GGA-PBE gives Mo₂ReB₂ (P4/mbm, #127) a B_0 of 326 GPa.

r²SCAN predicts that Na₂SiS₃ (Cmc2₁, #36) has a mass per unit volume of 1.97 g/cm3, an energy relative to the most stable decomposition products of 32 meV/atom and an atomization energy per atom of 3.78 eV/atom.

HSE06 gives Mo₃Se₄Cl₄ (P3m1, #156) a computed E_gap of 1.50 eV.

GGA-PBE gives CrNbN₂ (P6̄m2, #187) (non-spin-polarized) a computed E_gap of 0.00 eV.

r²SCAN predicts that Gd₃PdAl₅ (P6̄2m, #189) has a mass per unit volume of 6.25 g/cm3, an energy relative to the most stable decomposition products of 16 meV/atom, an atomization energy per atom of 4.44 eV/atom and an electronic density of states at the Fermi level N(E_F) of 0.30 per eV per atom.

GGA-PBEsol predicts that InBr (Cmcm, #63) has a lowest zone-center optical phonon frequency (negative if imaginary) of 23.59 1/cm.

HSE06 predicts that CsScTe2 (P63/mmc) has a computed direct band gap of 2.19 eV.

r²SCAN gives SrGa₂Ge₂ (P3̄m1, #164) a mass per unit volume of 5.33 g/cm3, an atomization energy per atom of 3.44 eV/atom and an electronic density of states at the Fermi level N(E_F) of 0.141 per eV per atom.

PBEsol+DMFT at 600 K predicts that TiFe₂Zn (Fm3̄m, #225) (kelvin: 600) has a proportion of states on the magnetic ions at the poorer edge of the DMFT band gap, defined as 0 if the gap is absent or set by a broad band of 0.0 %.

Experiment gives C (Fd-3m) at ambient pressure a volume of 5.67 Å³/atom (303 K, diffraction). PET-OMAD-S (machine-learned potential) gives C (Fd-3m) (at 8 GPa) a mean atomic volume of 5.5 A^3/atom.

r²SCAN+rVV10 gives SeS3I (P-1) a mean atomic volume of 31.3 A^3/atom.

RPBE predicts that Cs₂Si₂S₅ (I4̄2m, #121) (compare: structure) has a RPBE equilibrium volume of 37.22 A^3/atom and a RPBE formation energy of -0.994 eV/atom.

r²SCAN gives ScNiB₂ (Pnma, #62) a mass per unit volume of 5.09 g/cm3, an energy relative to the most stable decomposition products of 70 meV/atom, an atomization energy per atom of 5.93 eV/atom and an electronic density of states at the Fermi level N(E_F) of 0.37 per eV per atom.

r²SCAN+rVV10 predicts that PbNi₂TeO₆ (Cmcm, #63) has a mass per unit volume of 6.61 g/cm3 and an atomization energy per atom of 4.49 eV/atom.

Measurements on TeCl4 (C2/c) find a density of 3.01 g/cm³ (single crystal) and a cohesive energy of 2.11 eV per atom (heats of formation). r²SCAN+rVV10 gives TeCl₄ (Fdd2, #43) a mass per unit volume of 3.04 g/cm3, an energy relative to the most stable decomposition products of 15 meV/atom and an atomization energy per atom of 2.34 eV/atom.

Experiment gives CsErCdTe3 (Cmcm) a density of 6.016 g/cm³ (orthorhombic, calculated from X-ray cell). GGA-PBE gives CsErCdTe3 (Cmcm) a mass per unit volume of 5.68 g/cm3 and an energy relative to the most stable decomposition products of -14 meV/atom.

MACE-MPA-0 (machine-learned potential) predicts that Mg2ZnO3 (C2/m) has an energy per atom referenced to the Immm atomic arrangement of 0.144 meV/atom.

r²SCAN gives HfNiH (P1̄, #2) a ΔE_f of -0.47 eV/atom.

r²SCAN predicts that NaBH₃ (R3̄m, #166) has a mean atomic volume of 9.4 A^3/atom.

Experiment gives GaP (F-43m) a thermal conductivity of 0.8 W/(cm K) (zincblende, 300 K). PET-OMAD-S (machine-learned potential) predicts that zinc blende GaP has a direction-averaged lattice contribution to the thermal conductivity at 300 K of 99.10 W/mK and an average lattice thermal conductivity of the isotopically pure crystal at 300 K of 110.4 W/mK.

GGA-PBEsol gives Zn₂STe (P3m1, #156) (+3% (0001) biaxial strain) a polycrystalline transverse sound velocity of 2.251 km/s and a Debye characteristic temperature from elastic data of 257.4 K.

r²SCAN gives TiCd (P4/nmm, #129) (+3% (001) biaxial strain) (remark: doubtful) a strain energy E_s of 14.91 meV/atom.

r²SCAN+rVV10 predicts that TlLaBr₆ (R3, #146) has an energy per unit area required to peel a layer from the bulk of 10.8 meV/Å².

r²SCAN predicts that MnAlC₂ (P6₃/mmc, #194) (non-spin-polarized) has a mean atomic volume of 8.4 A^3/atom.